DFT results

We ran BLYP on ZnCr2O4 (space group Fd-3m) and found that its isotropic shear modulus is 70.0 GPa, its orientation-averaged Young's modulus is 184 GPa, its Poisson's ratio of a randomly oriented polycrystal is 0.315, its stiffness matrix element C11 is 244 GPa, its stiffness matrix element C12 is 127 GPa and its stiffness matrix element C13 is 127 GPa.

When rock-salt YbSe (space group Fm-3m) is calculated with DFT (PBE), the isotropic shear modulus is 38.8 GPa, the orientation-averaged Young's modulus is 92.5 GPa, the Poisson's ratio of a randomly oriented polycrystal is 0.193, the stiffness matrix element C11 is 131 GPa, the stiffness matrix element C12 is 10.0 GPa and the stiffness matrix element C13 is 10.0 GPa.

We ran PBE+D3 on rock-salt BaO (space group Fm-3m) and found that its isotropic shear modulus is 36.9 GPa, its orientation-averaged Young's modulus is 94.9 GPa, its Poisson's ratio of a randomly oriented polycrystal is 0.284, its stiffness matrix element C11 is 128 GPa, its stiffness matrix element C12 is 46.1 GPa and its stiffness matrix element C13 is 46.1 GPa. In experiments on it, the shear modulus is 35.37 GPa (rock salt, 298 K, adiabatic, Hill average of single-crystal constants, ultrasonic pulse), the Poisson's ratio is 0.297 (rock salt, 298 K, adiabatic, Hill average of single-crystal constants, ultrasonic pulse), the C11 is 126.1 GPa (experimental value quoted from Madelung's handbook) and the C12 is 50 GPa.

When YLF (lithium yttrium fluoride) is calculated with PBE0, the isotropic shear modulus is 35.5 GPa, the orientation-averaged Young's modulus is 93.5 GPa, the Poisson's ratio of a randomly oriented polycrystal is 0.316, the stiffness matrix element C11 is 125 GPa, the stiffness matrix element C12 is 54.1 GPa and the stiffness matrix element C13 is 61.7 GPa. When LiYF4 (I41/a) is measured, the shear modulus is 32 GPa, the Young's modulus is 75 GPa (tetragonal, single crystal, 300 K), the Poisson's ratio is 0.33 (laser rod material), the C11 is 121 GPa (single crystal), the C12 is 60.9 GPa (ultrasonic) and the C13 is 52.6 GPa (tetragonal, single crystal, 298 K).

When zircon-type LuPO4 (space group I41/amd) is calculated with RPBE, the isotropic shear modulus is 61.4 GPa, the orientation-averaged Young's modulus is 158 GPa, the Poisson's ratio of a randomly oriented polycrystal is 0.286, the stiffness matrix element C11 is 214 GPa, the stiffness matrix element C12 is 24.1 GPa and the stiffness matrix element C13 is 88.7 GPa. Experimentally, it has a shear modulus of 73.3 GPa (Hill average of elastic constants measured by Brillouin scattering), a Young's modulus of 192.1 GPa (Hill average of elastic constants measured by Brillouin scattering), a Poisson's ratio of 0.31 (Hill average of elastic constants measured by Brillouin scattering), a C11 of 320 GPa (Brillouin scattering), a C12 of 36 GPa (Brillouin scattering) and a C13 of 115 GPa (Brillouin scattering).

When Ti2GeC MAX phase (space group P6_3/mmc, #194) is calculated with r2SCAN+D3, the isotropic shear modulus is 120 GPa, the orientation-averaged Young's modulus is 292 GPa, the Poisson's ratio of a randomly oriented polycrystal is 0.220, the stiffness matrix element C11 is 316 GPa, the stiffness matrix element C12 is 84.9 GPa and the stiffness matrix element C13 is 108 GPa.

We ran revPBE on pyrite-type nickel disulphide (space group Pa-3, #205) and found that its isotropic shear modulus is 48.6 GPa, its orientation-averaged Young's modulus is 122 GPa, its Poisson's ratio of a randomly oriented polycrystal is 0.257, its stiffness matrix element C11 is 139 GPa, its stiffness matrix element C12 is 56.3 GPa and its stiffness matrix element C13 is 56.3 GPa.

When rock-salt VN (space group Fm-3m) is calculated with PBE+D3, the isotropic shear modulus is 169 GPa, the orientation-averaged Young's modulus is 434 GPa, the Poisson's ratio of a randomly oriented polycrystal is 0.286, the stiffness matrix element C11 is 676 GPa, the stiffness matrix element C12 is 168 GPa and the stiffness matrix element C13 is 168 GPa. When it is measured, the shear modulus is 159 GPa (isotropic average) and the Young's modulus is 380 GPa (cubic, 298 K). When VN (Fm-3m) is measured, the Poisson's ratio is 0.256 (film, VRH average of measured elastic constants). When VN (cubic, Fm-3m) is measured, the C11 is 530 GPa (epitaxial single-crystal film on MgO(001), 1.2 um thick, SAW velocity directional variation) and the C12 is 121 GPa (epitaxial single-crystal film on MgO(001), 1.2 um thick, SAW velocity directional variation).

When alpha-silver gallate is calculated with B3LYP, the isotropic shear modulus is 50.3 GPa, the orientation-averaged Young's modulus is 135 GPa, the Poisson's ratio of a randomly oriented polycrystal is 0.343, the stiffness matrix element C11 is 233 GPa, the stiffness matrix element C12 is 88.9 GPa and the stiffness matrix element C13 is 66.6 GPa.

When scheelite calcium tungsten oxide is calculated with r2SCAN+rVV10, the isotropic shear modulus is 39.4 GPa, the orientation-averaged Young's modulus is 103 GPa, the Poisson's ratio of a randomly oriented polycrystal is 0.308, the stiffness matrix element C11 is 161 GPa, the stiffness matrix element C12 is 73.0 GPa and the stiffness matrix element C13 is 50.1 GPa. Experiment gives it a shear modulus of 37.4 GPa (scheelite, single crystal, 298 K, isotropic average), a Young's modulus of 96 GPa, a Poisson's ratio of 0.299 (tetragonal, 293 K, Hill average of measured adiabatic single-crystal elastic constants), a C11 of 143 GPa (single crystal, 293 K), a C12 of 55.4 GPa (single crystal, 293 K) and a C13 of 50.4 GPa (single crystal, 293 K).

We ran PBE0 on BiCuOSe (space group P4/nmm) and found that its isotropic shear modulus is 37.3 GPa, its orientation-averaged Young's modulus is 98.0 GPa, its Poisson's ratio of a randomly oriented polycrystal is 0.313, its stiffness matrix element C11 is 159 GPa, its stiffness matrix element C12 is 68.1 GPa and its stiffness matrix element C13 is 60.2 GPa. Experimentally, BiCuOSe (P4/nmm) has a Young's modulus of 76.5 GPa (298 K) and a Poisson's ratio of 0.25.

We ran B3LYP on cubic barium titanium oxide and found that its isotropic shear modulus is 113 GPa, its orientation-averaged Young's modulus is 278 GPa, its Poisson's ratio of a randomly oriented polycrystal is 0.233, its stiffness matrix element C11 is 293 GPa, its stiffness matrix element C12 is 114 GPa and its stiffness matrix element C13 is 114 GPa. In the lab, BaTiO3 (Pm-3m) shows a Young's modulus of 120 GPa (cubic, ceramic, above Tc), a C11 of 214 GPa (cubic) and a C12 of 140 GPa (cubic). In the lab, BaTiO3 (P4mm) shows a Poisson's ratio of 0.34 (296 K). In the lab, BaTiO3 (tetragonal, P4mm) shows a shear modulus of 67 GPa (293 K, polycrystal average from single-crystal data).